First-principles data

[r2SCAN+rVV10] PRb2SbSn2 (space group P3m1): volume = 35 Å³/atom
[r2SCAN+SOC] LaScZn2 intermetallic (space group P4/mmm): volume = 22 Å³/atom
[r2SCAN+rVV10] B4Ce4I5 (space group C2/m): volume = 31 Å³/atom
[revPBE+D3] Cs2HgSn3Se8 (cesium mercury tin selenide) (space group P212121): volume = 33 Å³/atom; vs lab value: volume 33.20 Å³/atom (293 K, diffraction)
[r2SCAN+U] YTixV1−xO3 (x = 0.5) (space group Pnma), random mixed crystal: volume = 11 Å³/atom
[r2SCAN+rVV10] Cs3Bi2PuTe6 (cesium bismuth plutonium telluride) (space group C2/m): volume = 41 Å³/atom
[r²SCAN] HfNb3C4 (hafnium niobium carbide) (space group Cmmm): volume = 12 Å³/atom
[DFT-LDA] GeNb2STe (space group P3m1): volume = 21 Å³/atom
[r2SCAN+rVV10] La2Nd2H (lanthanum neodymium hydride) (space group P4/mmm): volume = 29 Å³/atom
[r²SCAN] COZr2 (space group Fd-3m): volume = 13 Å³/atom
[MACE-MPA-0 (machine-learned potential)] Ba2MnO6Te (space group Fm-3m), (001)-plane biaxial strain: +1.5% (remark: not the ground state): volume = 15 Å³/atom; vs lab value: unstrained Ba2MnO6Te (Fm-3m): volume 13.91 Å³/atom (diffraction)
[rev-vdW-DF2] TaNb2WO8 (space group Imm2): volume = 12 Å³/atom